We ran r2SCAN+U on Ni15VSi8O32 in R-3m and found that its net magnetic moment is 0.00 μB per atom.

We ran r²SCAN on RuAs₃O₉ in #2 and found that its net magnetic moment is 0.00 μB per atom.

We ran r2SCAN+rVV10 on PuI₂Br₆ in #15 and found that its net magnetic moment is 0.44 μB per atom.

When Sr₁₀Ni₅O₁₉ in #71 is calculated with r2SCAN+U (remark: the magnetic order is undecided), the net magnetic moment is 0.06 μB per atom.

We ran r²SCAN on Sc₃MgO in #8 and found that its net magnetic moment is 0.04 μB per atom.

We ran r²SCAN on Sc4PdPt2 in R-3m and found that its net magnetic moment is 0.00 μB per atom.

When CuPdTe4 in P2/m is calculated with r²SCAN, the net magnetic moment is 0.00 μB per atom.

We ran r²SCAN on WRhPt₃Ni (110) in #63 (8.1 Å thick) and found that its net magnetic moment is 0.19 μB per atom.

When GdY₂Sc₃O₆(O₂)₃ in #1 is calculated with r²SCAN (remark: the magnetic order is undecided), the net magnetic moment is 0.39 μB per atom.

We ran r²SCAN on MnPd₅ in #38 (uniaxial strain ε = -0.75% along [100]) and found that its net magnetic moment is 0.00 μB per atom.

When an atomically thin sheet of NpOI in #129 (layer count 1) is calculated with sX-LDA, the net magnetic moment is 1.33 μB per atom.

When cryolite-type Na₃CuF₆ is calculated with r2SCAN+rVV10 (remark: the magnetic order is undecided), the net magnetic moment is 0.20 μB per atom.

When NaNiO2 in P21/c (+4.5% shear strain between [100] and [010]) is calculated with HSE06, the net magnetic moment is 0.25 μB per atom.

We ran r²SCAN on YZr in #57 and found that its net magnetic moment is 0.10 μB per atom.

We ran r2SCAN+rVV10 on AgMnInTe₃ in #8 and found that its net magnetic moment is 0.00 μB per atom.

When RbAgMnCl₆ in #5 is calculated with r2SCAN+U+rVV10, the net magnetic moment is 0.00 μB per atom.

We ran r2SCAN+rVV10 on Rb₃USn₂S₆ in #12 and found that its net magnetic moment is 0.00 μB per atom.

We ran r2SCAN+rVV10 on MgAlCrS4 in Imma and found that its net magnetic moment is 0.00 μB per atom.

We ran rMS-RPBEl on MgNiPtZn in #216 (same cell size and shape as MgIrPtZn) (remark: doubtful: the cells may be in different spin or electronic states, so their differences needn't come from the stated change) and found that its net magnetic moment is 0.08 μB per atom.

When ScNb₂Zn₆ in #191 is calculated with r²SCAN, the net magnetic moment is 0.06 μB per atom.

We ran r2SCANh on C14 NbMn₂ (remark: in its own antiferromagnetic order) and found that its net magnetic moment is 0.00 μB per atom.

We ran r²SCAN on RaAgF₄ in #140 and found that its net magnetic moment is 0.00 μB per atom.

We ran r2SCAN+rVV10 on MnIrO₆ in #5 and found that its net magnetic moment is 0.00 μB per atom.

We ran TPSS on Heusler Co2MnGa in Fm-3m and found that its net magnetic moment is 1.03 μB per atom. In the lab, it shows a saturation moment per atom of 1.012 μB (L21 full Heusler (Cu2MnAl type), magnetometry).

When Cu2Be2O5 in C2 is calculated with r²SCAN, the net magnetic moment is 0.00 μB per atom.

We ran r²SCAN on La₂Sc₄Sn₃O₂ in #139 and found that its net magnetic moment is 0.14 μB per atom.

When ZrV₂O₆ in #8 is calculated with HSEsol (remark: the magnetic order is undecided), the net magnetic moment is 0.22 μB per atom.

We ran r2SCAN+rVV10 on TmCuS₂ in #62 (remark: 4f moments left out) and found that its net magnetic moment is 0.00 μB per atom.

When Y₆NiRu₅ in #65 is calculated with r²SCAN, the net magnetic moment is 0.00 μB per atom.

When Mg₃Be₁₃N₁₁ in #194 is calculated with PBEsol, the net magnetic moment is 0.00 μB per atom.

We ran r²SCAN on LiPb2OsO6 in I4/m and found that its net magnetic moment is 0.00 μB per atom.

We ran r²SCAN on Zr2FeAu in P4/mmm and found that its net magnetic moment is 0.00 μB per atom.